211 MAX phase Nb2AlC: calculated and measured properties

Transverse speed of sound: calculated: MS2 4.36 km/s; hybrid DFT (HSE06) 4.379 km/s; DFT (PBE) 4.26 km/s; vdW-DF-cx 4.3 km/s; r2SCAN+D3 4.36 km/s; optB88-vdW 4.21 km/s; SCAN 4.31 km/s; revPBE+D3 4.39 km/s; LAK 4.34 km/s; DFT (PBEsol) 4.319 km/s; RPBE 4.23 km/s; SevenNet-0 (machine-learned potential) 2.787 km/s; DFT (r2SCAN) 4.32 km/s; DFT-LDA 4.34 km/s | expt.: 4.31 km/s (by ultrasonic pulse echo, on a polycrystal); 4.306 km/s (polycrystal, ultrasonic speeds of sound)
Band gap: calculated: PBEsol+DMFT 0.00 eV; DFT (r2SCAN) 0.00 eV; AM05 0.00 eV; MS-PBEl 0.00 eV; r2SCAN+rVV10 0.00 eV; DFT (PBEsol) 0.00 eV; r2SCAN-L 0.00 eV; optPBE-vdW 0.00 eV; revPBE 0.00 eV; DFT-LDA 0.00 eV; r2SCAN+SOC 0.00 eV; MS0 0.00 eV; hybrid DFT (HSE06) 0.00 eV; DFT (PBE) 0.00 eV | expt.: 0 eV (a metal, no gap)
Shear modulus: calculated: rVV10 112 GPa; DFT (r2SCAN) 120 GPa; AM05 124 GPa; DFT (PBE) 115 GPa; hybrid DFT (HSE06) 124 GPa; PBE0 131 GPa; SevenNet-0 (machine-learned potential) 48.97 GPa; LAK 118 GPa; vdW-DF2 99.5 GPa; SCAN 120 GPa; DFT-LDA 125 GPa; DFT (PBEsol) 122 GPa; BEEF-vdW 116 GPa; HSE06+D3 134 GPa | expt.: 117 GPa
Longitudinal speed of sound: calculated: rev-vdW-DF2 7.22 km/s; r2SCAN+rVV10 7.37 km/s; DFT-LDA 7.35 km/s; RPBE 7.11 km/s; DFT (PBE) 7.18 km/s; OFR2 7.28 km/s; vdW-DF3-opt2 7.24 km/s; DFT (r2SCAN) 7.34 km/s; DFT (PBEsol) 7.276 km/s; SCAN 7.33 km/s; revPBE 7.13 km/s; hybrid DFT (HSE06) 7.348 km/s; SevenNet-0 (machine-learned potential) 5.949 km/s; LAK 7.34 km/s | expt.: 7165 m/s, or 7.165 km/s (211 MAX phase)
Heat capacity at 300 K: calculated: DFT (r2SCAN) 82.4 J/(K mol Nb2AlC) | expt.: 86 J/(mol K) (heat capacity, ceramic, 298 K)
Poisson's ratio: calculated: r2SCAN+rVV10 0.235; hybrid DFT (HSE06) 0.225; DFT (r2SCAN) 0.233; revTPSS 0.23; r2SCAN+D4 0.234; HSE06+D3 0.234; DFT-LDA 0.232; BEEF-vdW 0.231; rev-vdW-DF2 0.232; revPBE+D3 0.23; PBE0 0.208; DFT (PBE) 0.228; DFT (PBEsol) 0.228; MS2 0.229 | expt.: 0.21
Young's modulus: calculated: DFT (PBE) 284 GPa; PET-OMat-S (machine-learned potential) 245.9 GPa; r2SCAN0 281 GPa; PBE0 316 GPa; hybrid DFT (HSE06) 304 GPa; DFT-LDA 308 GPa; vdW-DF2 246 GPa; MS2 302 GPa; RPBE 275 GPa; DFT (r2SCAN) 296 GPa; r2SCAN+D4 300 GPa; BEEF-vdW 285 GPa; DFT (PBEsol) 299 GPa; r2SCAN+rVV10 300 GPa | expt.: 286 GPa (polycrystal, ultrasonic speeds of sound); 294 GPa (ceramic)
Lattice thermal conductivity at 300 K: calculated: DFT (r2SCAN) 42 W/(m K) | expt.: 20 W/(m K) (thermal conductivity, ceramic); 23 W/(m K) (thermal conductivity, 298 K); 29 W/(m K) (thermal conductivity, 298 K); 10 W/(m K) (thermal conductivity, 298 K, lattice part)
Bulk modulus: calculated: PBE0 181 GPa; DFT (r2SCAN) 185 GPa; AM05 187 GPa; r2SCAN+D3 192 GPa; DFT (PBEsol) 184 GPa; HSE06+D3 207 GPa; MS2 185 GPa; DFT (PBE) 174 GPa; optB88-vdW 175 GPa; revPBE+D3 195 GPa; LAK 181 GPa; hybrid DFT (HSE06) 184 GPa; DFT-LDA 192 GPa; BEEF-vdW 176 GPa | expt.: 165 GPa (polycrystal, ultrasonic speeds of sound); 208 GPa (anvil cell compression); 209 GPa (MAX phase)
Lattice constant c: calculated: optB88-vdW 13.9 Å; hybrid DFT (HSE06) 13.82 Å; LAK 14.03 Å; rVV10 13.99 Å; PBE0 13.8 Å; HSEsol 13.76 Å; DFT (r2SCAN) 13.95 Å; DFT-LDA 13.74 Å; DFT (PBEsol) 13.84 Å; revPBE+D3 13.75 Å; r2SCAN0 13.86 Å; r2SCAN+D4 13.92 Å; DFT (PBE) 13.93 Å; revPBE 14 Å | expt.: 13.888 Å (X-ray diffraction); 13.83 Å